Computed values

Calculations on holes in BaCuTeF (P4/nmm) with r2SCAN+SOC (remark: The undoped crystal's own electrons and holes change the coefficient by 10 μV/K or more up to 10¹⁸ per cm³ at 900 K, and the second set's often at heavier doping and lower temperature too. Those values hang on the gap, and on giving electrons and holes the same relaxation time. r2SCAN usually makes a gap too narrow. HSE06 gives these bands a gap of 1.72 eV) yield a highest power factor over relaxation time (300 K) of 5.3 ×10¹⁰ W/(m K² s), a highest power factor over relaxation time (600 K) of 14 ×10¹⁰ W/(m K² s) and a highest power factor over relaxation time (900 K) of 24 ×10¹⁰ W/(m K² s). With r2SCAN meta-GGA, we obtain for Ga₂Al₂Sn (P4/mbm) an interband ε2 (3 eV) of 5.6 and an interband ε2 (5 eV) of 1.1. Calculations on LaCrO₄(OH) (P2₁/c) with r2SCAN meta-GGA yield an electron Frohlich coupling of 5.46, an electron polaron binding of 281 meV, a hole Frohlich coupling of 6.99 and a mean longitudinal polar phonon of 48 meV. Experimentally, unstrained SiO2 (C2/c) has a volume of 12.67 Å³/atom (298 K, diffraction). With SCAN+rVV10, we obtain for moganite (silicon dioxide) (C2/c) (+1.5% biaxial strain parallel to (010)) a volume of 13 Å³ per atom. Calculations on La₃Rh₄Ge₄ (I-43m) with r2SCAN meta-GGA yield a wavelength (dip in reflectance) of 390 nm and a reflectance (dip in reflectance) of 45 %. With HSE06+SOC, we obtain for holes in β-PbO2 (P42/mnm) a Seebeck coefficient at 900 K (doping 1e+18 per cm³) of -29 μV/K, a Seebeck coefficient at 900 K (doping 1e+19 per cm³) of -15 μV/K, a Seebeck coefficient at 900 K (doping 1e+20 per cm³) of 127 μV/K and a Seebeck coefficient at 900 K (doping 1e+21 per cm³) of 228 μV/K. With r2SCAN+rVV10, we obtain for C22H30O6S2 (P-1) an electrons per atom (filled shells, C 2p) of 2.9, a band centre from the valence band top (filled shells, C 2p) of -4.87 eV, an electrons per atom (filled shells, H 1s) of 0.7, a band centre from the valence band top (filled shells, H 1s) of -5.09 eV, an electrons per atom (filled shells, O 2p) of 4.6 and a band centre from the valence band top (filled shells, O 2p) of -4.19 eV. With AM05, we obtain for TaVCu6Zn4 (I4/mmm) (at 10 GPa) a density of states within about 0.4 eV of the Fermi level of 0.470 states/eV per atom. Calculations on Nb₅Rh (Cmmm) with r2SCAN meta-GGA yield an interband ε2 (3 eV) of 16 and an interband ε2 (5 eV) of 16. With r2SCAN meta-GGA, we obtain for diffusion of interstitial Ta in zinc-blende aluminum arsenide (neutral charge state, unpaired electrons: 1) (remark: The search reached its limit of time before it had tried every likely hop, so a lower path is likelier than usual; If the spin changes on the way, to 3 unpaired electrons, the barrier in r2SCAN could be as low as 2.01 eV) a migration barrier (in all three dimensions) of 2.17 eV. With G0W0 with spin-orbit coupling, we obtain for SbAsTe₃ (C2/m) a theoretical band gap of 0.3 eV. Calculations on ordered YTe₀.₂S₀.₈ (C2/m) with r2SCAN meta-GGA yield a states at the Fermi level of 0.46 per eV per atom. Calculations on Pd₇Au₅ (C2/m) with r2SCAN meta-GGA yield a width of hyperbolic range of 0.00 eV and a mean interband ε2 from 800 to 2500 nm of 41. With r2SCAN meta-GGA, we obtain for Nd₂ZnPtO₆ (P2₁/c) a density of 8.69 g/cm³ and an energy above competing phases of -22 meV/atom. Calculations on Pt₃Ge₂Si₂ (C2/m) with r2SCAN meta-GGA yield a plasma frequency of 4.74 eV, a rms Fermi velocity of 7.66 ×10⁵ m/s, a resistivity times mean free path of 17.3 ×10⁻¹⁶ Ω m², a lowest plasma frequency of 3.48 eV, a highest plasma frequency of 6.11 eV and a resistivity times mean free path along best axis of 10.6 ×10⁻¹⁶ Ω m². With r2SCAN meta-GGA, we obtain for the (001) surface of LaPtAl (Pnma) (ending in Al over Pt) a surface energy of 1.3 J/m². Calculations on In₄Sn₃O₁₂(01-1) [P-1] covered by TaP(101) [I4₁md] with r2SCAN+rVV10 (remark: this method failed a lab check: work of separation) yield a work of separation of 2.95 J/m². With PBEsol+DMFT, we obtain for a Co_Cu center in chalcopyrite CuBS₂ (1 of 8 replaced) a largest lasting moment of a d shell in the paramagnet of 1.846 μB and a largest instantaneous moment of a d shell of 1.946 μB. Calculations on W₃VSi₂C₆ (P3m1) with DFT (PBEsol) (remark: without LO-TO splitting) yield a highest zone-center phonon of 769 cm⁻¹. With PET-MAD-S 1.6 (machine-learned potential), we obtain for Y2ScInN4 (Pmmm) a formation energy of -1.5 eV per atom. With r2SCAN+U, we obtain for PbCoPuO₆ (P-31c) a hole mass (in the ab plane) of 3.9 m_e and a hole mass (along c) of 1.5 m_e. Calculations on Ba₂GdPaO₆ (C2/m) with r2SCAN meta-GGA yield an effective density of valence states at 300 K of 8.2e+19 per cm³, a distance to the next valence band of its spin of 0.01 eV and a distance to the valence top of the other spin of 0.27 eV. With HSE06 hybrid DFT, we obtain for Ca₆ZrSe₈(110) (Fm-3m) (outermost layer a half layer of Se, subsurface a half layer of Ca, a half layer of Se and Ca₂ZrSe₄, from the bulk band edges) a surface ionization energy of 5.4 eV. With r2SCAN+rVV10, we obtain for amorphous 65.6ZnO–25.1SnO₂–9.3In₂O₃ (mol%) (remark: a learned potential made the glass) a Cahill-Pohl minimum thermal conductivity at 300 K of 0.94 W/(m K), a Cahill-Pohl minimum thermal conductivity at high temperature of 1.1 W/(m K), a longitudinal speed of sound of 5.14 km/s and a transverse speed of sound of 2.50 km/s.